| Formula | Symmetry | System | observed | Theory | Remark | Result |
|---|---|---|---|---|---|---|
| AlBiAsO₆ | #163 | - | - | r²SCAN + SOC | The undoped crystal's own electrons and holes change the coefficient by 10 μV/K or more up to 10²¹ per cm³ at 300 K, up to 10²¹ at 600 K and up to 10²¹ at 900 K, and the second set's often at heavier doping and lower temperature too. Those values hang on the overlap, and on giving electrons and holes the same relaxation time. r2SCAN can close a real gap. HSE06 gives these bands no gap | undoped conductivity over relaxation time (300 K) 110 ×10¹⁸ per Ω m s; undoped conductivity over relaxation time (600 K) 130 ×10¹⁸ per Ω m s; undoped conductivity over relaxation time (900 K) 140 ×10¹⁸ per Ω m s |
| LuGeTe | #129 | - | - | DFT-PBEsol | - | resistivity times mean free path, ρλ (in the basal plane) 10.80 10⁻¹⁶ Ω m²; resistivity times mean free path, ρλ (along c) 22.88 10⁻¹⁶ Ω m²; Poisson's ratio (Hill average) 0.241; longitudinal speed of sound in a polycrystal 3.743 km/s; transverse speed of sound in a polycrystal 2.188 km/s; elastic Debye temperature 254.2 K |
| ordered Ta₀.₇₅Nb₀.₂₅CoGe | #215 | - | - | DFT (r2SCAN) | - | lowest optical phonon at the zone centre (negative if imaginary) 120.5 cm⁻¹ |
| TlS₂IO₈ | #12 | - | - | hybrid DFT (HSE06) | - | calculated least direct gap 4.08 eV; calculated band gap with spin-orbit coupling 3.93 eV; calculated least direct gap with spin-orbit coupling 4.02 eV |
| Ag4AuZn2 | Pbam | - | - | DFT (r2SCAN) | - | mean interband ε2 from 800 to 2500 nm 29 |
| RhLaCa | #166 | - | - | r²SCAN+rVV10 | - | volume 31.3 Å³ per atom |
| SnCo₂ | #62 | - | - | DFT (r2SCAN) | - | calculated band gap with spin-orbit coupling 0.00 eV |
| GeSb3Te6 | R3 | (11-26) surface | - | r²SCAN+rVV10 | - | surface energy 0.26 J/m² |
| TiHf₂Sc₃N₆ | #12 | - | - | DFT (r2SCAN) | - | volume 11.1 Å³ per atom |
| NpS2Br2 | C2/m | - | - | r²SCAN+rVV10 | - | field gradient Vzz (Br) -9.32 ×10²¹ V/m²; field gradient's asymmetry (Br) 0.69; quadrupole coupling size (Br) 69.5 MHz; highest NQR line (Br) 37.4 MHz |
| IrRu₇O₁₆ | #71 | - | - | DFT (r2SCAN) | - | bulk modulus 265 GPa |
| SnPtHf | #216 | - | volume = 20.94 Å³/atom (diffraction) | hybrid DFT (HSE06) | - | volume 21.1 Å³ per atom |
| In₇Y | #225 | - | - | DFT (r2SCAN) | - | shear modulus 13.8 GPa; Young's modulus 37.8 GPa; Poisson ratio 0.37; density 7.21 g/cm³; hydrostatic bulk modulus 49.9 GPa; universal anisotropy index 0.00 |
| monoclinic Li2ZrO3 | C2/c | - | smallest direct gap = 5.5 eV (powder, UV-vis diffuse reflectance) | hybrid DFT (HSE06) | - | calculated least direct gap 5.52 eV; calculated band gap with spin-orbit coupling 5.52 eV |
| wurtzite MgO | P63mc | - | - | DFT (r2SCAN) | - | hydrostatic piezoelectric coefficient 10.3 pC/N; least principal strain coefficient in a field along the polar axis -15.9 pC/N; largest piezoelectric shear coefficient 45.8 pC/N; largest coupling of a shear thickness vibration 45.2 %; sensing figure of a clamped film 25.4 GV/m |
| Cr3Si-type Nb₃Si | - | +2.4% (111) biaxial strain, out-of-plane dimension fixed | - | PET-OMat-S (machine-learned potential) | - | energy relative to the unstrained cell 21.90 meV/atom; mean in-plane stress, positive in tension 8.179 GPa |